Experimental results

[experimental] SrGd2O4 (Pnma, 28 atoms per cell, diffraction): unit cell volume = 423.4 Å³, or 15.12 Å³ per atom